Experimental results

[measured] RbAlBP2HO9 (P21/c, 60 atoms per cell, 295 K, diffraction): volume of the unit cell = 709.9 Å³, or 11.83 Å³ per atom
[measured] UO3 (Pm-3m, 4 atoms per cell, diffraction): volume of the unit cell = 71.27 Å³, or 17.82 Å³ per atom
[measured] Na3Bi (Na3As type, P63/mmc, 8 atoms per cell): volume of the unit cell = 248.2 Å³, or 31.02 Å³ per atom
[measured] BaNd2CoS5 (I4/mcm, Z = 4, diffraction): volume of the unit cell = 817.6 Å³, or 22.71 Å³ per atom